DFT results

crystal	space group	case	method	remark	result	measured
triclinic YbTe3O8	#2	-	r2SCAN meta-GGA	-	states at the Fermi level per eV per atom of its element (Yb 5d) 0.024; states at the Fermi level per eV per atom of its element (Yb 4f) 4.59; states at the Fermi level per eV per atom of its element (Te 5s) 0.072; states at the Fermi level per eV per atom of its element (Te 5p) 0.025; states at the Fermi level per eV per atom of its element (O 2p) 0.063	-
monoclinic PbNb2O6	#12	-	r2SCAN meta-GGA	-	volume 15 Å³/atom	PbNb2O6 (R3m): volume = 13.62 Å³/atom (diffraction)
trigonal TiS2(0001) on a cubic InP(110) substrate	-	-	r2SCAN+rVV10	-	work of separation 0.319 J/m²; shortest distance across 2.16 Å; interface dipole 1.33 eV	-
rhombohedral SrSiO3	#166	-	r2SCAN meta-GGA	-	lattice thermal conductivity along a at 300 K by the Boltzmann equation in r2SCAN 7.60 W/(m K); lattice thermal conductivity along b at 300 K by the Boltzmann equation in r2SCAN 7.60 W/(m K); lattice thermal conductivity along c at 300 K by the Boltzmann equation in r2SCAN 9.11 W/(m K); free path beyond which half of the heat is carried at 300 K by the Boltzmann equation in r2SCAN 23.7 nm; mean lattice thermal conductivity with one isotope of each element at 300 K by the Boltzmann equation in r2SCAN 8.14 W/(m K); share of the heat-carrying phonons' scattering that is by four-phonon collisions at 300 K by the Boltzmann equation in r2SCAN 7.6 %	-
monoclinic C12N2F10	#15	-	r2SCAN+SOC	-	r2SCAN gap with the coupling 2.02 eV	-
tetragonal ordered ZnSe0.4Te0.6	#119	-	r2SCAN meta-GGA	-	volume 26 Å³/atom	-
hexagonal Na6MgS4	#186	chlorine atom occupying a sulfur lattice site, Wyck. 6c, x/a = 0.19, y/b = 0.81, z/c = 0.6	r2SCAN with HSE06 band edges	-	transition level above valence band (+1/0) 3.49 eV; transition level below conduction band (+1/0) 0.07 eV	-
tetragonal Ag2MnAsSe4	#82	-	r2SCAN+rVV10	-	field gradient Vzz (Mn) 0.06 ×10²¹ V/m²; field gradient's asymmetry (Mn) 0.00; quadrupole coupling size (Mn) 0.489 MHz; highest NQR line (Mn) 0.147 MHz; field gradient Vzz (As) -0.29 ×10²¹ V/m²; field gradient's asymmetry (As) 0.00	-
hexagonal ordered W0.5Mo0.5Se2	#187	T = 300 K	r2SCAN+rVV10	-	lattice thermal conductivity 35 W/(m K); isotopically pure lattice thermal conductivity 38 W/(m K); lattice thermal conductivity in 100 nm grains 15 W/(m K); lattice thermal diffusivity 19 mm²/s; isochoric heat capacity 1.84 MJ/(m³ K); heat capacity weighted anharmonic linewidth percent of frequency 0.26	-
rhombohedral Ba2Pd6AlAs	#166	-	r2SCAN meta-GGA	-	energy of formation -0.7 eV/atom	-
InAl2AsSb2	P3m1	on the lattice of InGa2AsSb2	HSE06 hybrid DFT	-	lowest optical phonon at the zone centre (negative if imaginary) 41.05 cm⁻¹	-
ZrTi3Sb2	Pmc21	121Sb Mössbauer spectrum	r2SCAN meta-GGA	-	mean isomer shift against InSb 2.09 mm/s	-
cubic RaSe	#225	at the lattice parameters of RaTe	r2SCAN+rVV10	-	calculated band gap 2.4 eV	-
matlockite-type SrClF	#129	antisite chlorine on the fluorine sublattice, at the defect's most favorable μ limit	r2SCAN with HSE06 band edges	further charges may be stable	formation energy with Fermi level in mid gap 1.10 eV	-
NaGaH3	P21/c	-	r2SCAN meta-GGA	-	nearest neighbours (Ga–H) 1.60 Å; nearest neighbours (Na–H) 2.19 Å	-
tetragonal GaCrWO6	#102	-	r2SCAN+U and HSE06	signs depend on the cell's orientation	piezoelectric stress coefficient (e15) -0.25 C/m²; piezoelectric stress coefficient (e31) -0.14 C/m²; piezoelectric stress coefficient (e33) -0.02 C/m²	-